Computed values

Formula	Symmetry	Method	V/N [Å³ per atom]	measured
ZnTe	F-43m	DFT (PBE)	30	volume = 28.22 Å³/atom (diffraction)
Al3Li9B16	R-3m	DFT (r2SCAN)	10	-
Na2Ca2O6	I2_13	DFT (r2SCAN)	17	-
lithium sulphate	Fddd	DFT (PBEsol)	10	Li2SO4 (P21/c): volume = 11.70 Å³/atom (diffraction)